Computed values

Q: What does r²SCAN give for Sc2Cu4Ga3 (space group Cmce, #64)?
A: The real part of the dielectric function at 633 nm is -8.2 and the ε2 at 633 nm is 12.

Q: What does r²SCAN give for ordered Sr0.5Ca0.5AuAl (space group P-3m1, #164)?
A: The electron occupation of the 5d subshell per gold atom is 9.7, the occupied Au 5d band center relative to the Fermi level is -4.97 eV, the electron occupation of the 3p subshell per aluminum atom is 2.7 and the occupied Al 3p band center relative to the Fermi level is -2.13 eV.

Task: estimate the r2SCAN+rVV10 result for AgCuPO4 (space group P21/c).
Answer: V/N 11.5 Å^3/atom
Experiment gives AgCuPO4 (P21/c) a volume of 11.65 Å³/atom (293 K, diffraction).

Q: What does r2SCAN with spin–orbit coupling give for electrons in BaCa2Bi2 (space group P-3m1) (remark: The undoped crystal's own electrons and holes change the coefficient by 10 μV/K or more up to 10¹⁸ per cm³ at 900 K, and the second set's often at heavier doping and lower temperature too. Those values hang on the gap, and on giving electrons and holes the same relaxation time. r2SCAN usually makes a gap too narrow. HSE06 gives these bands a gap of 1.18 eV)?
A: The maximum power factor per unit relaxation time (PF/τ) at 300 K is 13 ×10¹⁰ W/(m K² s), the maximum power factor per unit relaxation time (PF/τ) at 600 K is 33 ×10¹⁰ W/(m K² s) and the maximum power factor per unit relaxation time (PF/τ) at 900 K is 50 ×10¹⁰ W/(m K² s).

Task: estimate the r2SCAN+rVV10 result for La6Ge2SbSe3 (space group C2/m, #12).
Answer: occupied Ge 4p band center relative to the Fermi level -1.18 eV, electron occupation of the 5s subshell per antimony atom 1.4, occupied Sb 5s band center relative to the Fermi level -9.03 eV, electron occupation of the 5p subshell per antimony atom 3.7, occupied Sb 5p band center relative to the Fermi level -2.15 eV and electron occupation of the 4p subshell per selenium atom 4.6

Q: What does r2SCAN+rVV10 with HSE06 band edges give for the NbP (001)/Si (111) interface (remark: this method failed a lab check: a barrier's change between two metals on one substrate)?
A: The n-type Schottky barrier is 0.244 eV and the p-type Schottky barrier is 0.872 eV.

Q: What does r2SCAN+rVV10 give for a neutral missing Te atom (v_Te) in ordered CdTe0.2S0.8 (space group I-4m2, #119) (Te-rich chemical potentials)?
A: The ΔEf without atomic relaxation is 3.07 eV and the change in total magnetic moment is 0.0 μB.

Task: estimate the r²SCAN result for Cs2NaP3O9 (space group P213, #198) (temperature: 300).
Answer: phonon thermal conductivity along the c axis at 300 K from r2SCAN Boltzmann transport calculations 0.39 W/mK